NbSi in Cmcm by SOGGA → volume 15.0 Å³ per atom
chalcopyrite copper gallium sulfide in I-42d by PET-OMat-S (machine-learned potential) → volume 19.1 Å³ per atom; vs experimental value: volume 18.75 Å³/atom (diffraction)
Cs2Cu2ZrTe4 in C2 by DFT-PBEsol (remark: doubtful: it relaxed to a cell whose proportions differ from the given one's by over 8%) → volume 32.7 Å³ per atom
Zr4CN3 in Pm-3m by DFT-r2SCAN → volume 12.3 Å³ per atom
AgCuF3 in Pnma by DFT-r2SCAN → volume 12.5 Å³ per atom
tungsten digermanide in I4/mmm by DFT-HSE06 → volume 14.9 Å³ per atom
InGa2N2Sb in Cm by SG4 → volume 18.8 Å³ per atom
Ag2Zn2In2TeSe5 in P1 by DFT-r2SCAN → volume 27.1 Å³ per atom
Pd2Ta5 in I4/mmm, +0.8% biaxial strain in the (001) plane by DFT-PBEsol → volume 16.9 Å³ per atom
HgNa4I4 in I4/m by r2SCAN+rVV10 → volume 35.9 Å³ per atom
Pd4Ca3Ge4 in I-43m by DFT-r2SCAN → volume 20.7 Å³ per atom
barium magnesium fluoride in Cmc21 by rVV10 → volume 14.8 Å³ per atom; vs experimental value: volume 14.53 Å³/atom (250 K, diffraction)